Simulation summary

B1 Rh3 U1 (Pm-3m, No. 221) by r2SCAN meta-GGA -> magnetization M 0.4 μ_B/atom
Ga2Al2PAs3 (Pmm2), neutral Ga vacancy (next to 2 As and 2 P), 32-atom cell by r2SCAN meta-GGA -> average displacement of first-nearest-neighbor atoms away from the defect site -0.043 Å, max. displacement of host atoms 0.096 Å
Pb3 S2 Se1 (P-3m1, No. 164) by revTPSS -> average volume per atom 27 Å³/atom
Al1 Ru4 Ti5 (P4/mmm, No. 123) by r2SCAN meta-GGA -> DOS within ~0.2 eV of EF 0.494 states/eV per atom
Mn5 Ta6 V1 (Cmmm, No. 65) by r2SCAN meta-GGA -> magnitude of ms(V) with SOC 1.12 μB, net spin moment with SOC 1.81 μB per formula unit
B2 Mg1 O5 Zn1 (P-1, No. 2) by r²SCAN+U, scaled to measurement -> r²SCAN+U emission energy Eem of Mn²⁺ 1.79 eV
Bi1 Mg1 O3 (R3, No. 146), at a temperature of 600 K by r2SCAN meta-GGA -> intragrain lattice thermal conductivity along a for a grain size of 100 nm 1.7 W m-1 K-1, b-axis lattice thermal conductivity of a single 100 nm grain 1.7 W m-1 K-1, phonon thermal conductivity in the c direction inside one 100 nm grain 1.5 W m-1 K-1
Ru3 Si4 Zr2 (C2/c, No. 15) by r2SCAN meta-GGA -> average volume per atom 15 Å³/atom
breyite (CaSiO3) (P-1), interstitial Ca, in the growth that favours it most by r²SCAN with HSE06 band edges (remark: further charges may be stable) -> charge-state +2 formation energy (EF at the VB maximum) -4.63 eV, charge-state 0 formation energy (EF at the VB maximum) 6.28 eV
NiCO3 (R-3c) by r²SCANh -> spin contribution to the Ni magnetic moment 1.72 μB [experimental value: ordered moment 1.9 μB (for Ni, at 4.5 K, by neutron diffraction, on a powder)]
Co2 La1 N1 Sb1 (Cmcm, No. 63) by r2SCAN meta-GGA -> formation energy per atom -0.6 eV per atom
Br4 Eu1 Sr1 (P2/m, No. 10) by r²SCAN+rVV10 -> Js 0.39 T